First-principles data

K₅F₄Cl in R3̄m, no. 166, neutral potassium monovacancy (V_K) (site 2 of 3), supercell of 40 atoms | GGA-PBEsol | net spin moment of the cell 1 μB | largest spin moment on one atom 0.271 μB
YCuZn in C2/m | r²SCAN | field gradient Vzz (Y) 2.18 ×10²¹ V/m² | field gradient's asymmetry (Y) 0.04 | field gradient Vzz (Cu) 5.67 ×10²¹ V/m² | field gradient's asymmetry (Cu) 0.03 | quadrupole coupling size (Cu) 30.2 MHz | highest NQR line (Cu) 15.1 MHz
CaPd2Cu3 in P6/mmm | r²SCAN | quadrupole coupling size (Pd) 72.4 MHz | highest NQR line (Pd) 21.7 MHz | field gradient Vzz (Cu) 4.69 ×10²¹ V/m² | field gradient's asymmetry (Cu) 0.33 | quadrupole coupling size (Cu) 24.9 MHz | highest NQR line (Cu) 12.7 MHz
W₇S₃₀(001) in P1, no. 1 | HSE06, as a correction to r²SCAN+rVV10 | surface ionisation energy by HSE06 5.86 eV
Pd₆CuTe in C2/m, no. 12 | r²SCAN | net magnetic moment 0.00 μB per atom
Ca₂PdGa₃ in P6₃/mmc, no. 194 | r²SCAN | states at the Fermi level per eV per atom of its element (Ca 3d) 0.29 | states at the Fermi level per eV per atom of its element (Pd 4d) 0.24 | states at the Fermi level per eV per atom of its element (Ga 4s) 0.056 | states at the Fermi level per eV per atom of its element (Ga 4p) 0.40
Ta₄CN₃ in P6̄m2, no. 187, spin-orbit: if heavy | Ziman's formula (on r²SCAN's electron-phonon coupling, with PBEsol's spin-orbit correction) | rise of the phonon-limited resistivity with temperature at 300 K in r2SCAN, with any correction for spin-orbit coupling 0.451 % per K
wurtzite BeO in P63mc, -2% biaxial strain in the (10-10) plane | r²SCAN | lowest optical phonon at the zone centre (negative if imaginary) 340.5 cm⁻¹ | mean electronic relative permittivity 2.943 | long-wavelength refractive index (mean over directions) 1.715 [experiment: unstrained BeO (alpha, P63mc): electronic permittivity = 3 (300 K, approximate); unstrained BeO (hexagonal, P63mc): refractive index = 1.719 (293 K)]
alpha-Co₃Sn₂ | r²SCAN | volume 15.3 Å³ per atom
ZnAlSbTe in R3m, no. 160, neutral tellurium monovacancy (V_Te), at the Te-rich extreme | r²SCAN+rVV10 | formation energy 3.57 eV
Ga₂AsSb (001) with a NbGe₂ overlayer | r²SCAN with HSE06 band edges (remark: this method failed a lab check: a barrier's change between two contacts on one III–V crystal; this method failed a lab check: a barrier's change between two nitrides or other such compounds on Si or Ge) | electron barrier 0.05 eV | hole barrier 0.37 eV
NaCuC2 in P4/mmm, (110) surface, 15.8 Å film | GGA-PBEsol | calculated band gap 1.05 eV
SrSiH in R3̄m, no. 166 | r²SCAN | colour CIELAB (L*) 63 | colour CIELAB (a*) -3 | colour CIELAB (b*) 1 | colour CIELAB (C*) 3
non-crystalline Si₀.₉₃₈C₀.₀₆₂:H (20 at.% H, 2.280 g/cc) | r²SCAN+rVV10 (remark: a learned potential made the glass; the alloy has partly unmixed) | harmonic heat capacity (100 K) 0.314 J/(g K) | harmonic heat capacity (150 K) 0.486 J/(g K) | harmonic heat capacity (200 K) 0.620 J/(g K) | harmonic heat capacity (250 K) 0.718 J/(g K) | harmonic heat capacity (300 K) 0.789 J/(g K) | harmonic heat capacity (400 K) 0.881 J/(g K)
Pbam PbZrO3(001) on R3m BaTiO3(11-20) | r²SCAN+rVV10 | work of separation 1.21 J/m² | shortest distance across 2.10 Å | interface dipole 0.66 eV
Na4Mn3TiSe8 in R-3m | HSE | calculated band gap 0.00 eV
AgCrZrS₄ in Imma, no. 74, calculated at 600 K | r²SCAN | lattice thermal conductivity (a) 1.3 W/(m K) | lattice thermal conductivity (b) 1.4 W/(m K) | lattice thermal conductivity (c) 0.88 W/(m K)
YTa₂Ga₄ in I4/mmm, no. 139 | r²SCAN | field gradient Vzz (Ga) -8.09 ×10²¹ V/m² | field gradient's asymmetry (Ga) 0.08 | quadrupole coupling size (Ga) 33.5 MHz | highest NQR line (Ga) 16.8 MHz
SnSe in P3m1, no. 156, biaxially strained by +2.4% in the (0001) plane | r²SCAN+rVV10 | volume 31.1 Å³ per atom [experiment: unstrained SnSe (Fm-3m): volume = 27.27 Å³/atom (diffraction)]
Na₂Cu₇O₂(SeO₃)₄Cl₄ in P1̄, no. 2 | r²SCAN shifted to the HSE06 gap | onset of direct absorption at 1 per μm 3.21 eV | calculated onset above band gap 0.02 eV | onset of direct absorption at 10 per μm 3.27 eV | direct absorption at 589 nm 0.00 per μm | efficiency of an ideal solar cell 0.5 μm thick by direct absorption 2.7 %
AgGaS₂ in Pmn2₁, no. 31 | r²SCAN | formation energy -0.53 eV per atom [experiment: AgGaS2 (I-42d): formation enthalpy = -302.8 kJ/mol (298 K, EMF)]
CdS(100) in P4₂/mnm, no. 136, 10.6 Å thick film | r²SCAN | surface electron affinity 4.27 eV [experiment: CdS (P63mc): surface electron affinity = 4.5 eV (approximate value)]
Mg₆Ga₅N in R3̄c, no. 167 | r²SCAN | quadrupole coupling size (N) 0.138 MHz | highest NQR line (N) 0.103 MHz
HgScPuO₆ in P3̄1c, no. 163 | r²SCAN shifted to the HSE06 gap | refractive index at 589 nm (across c) 2.63 | refractive index at 589 nm (along c) 2.41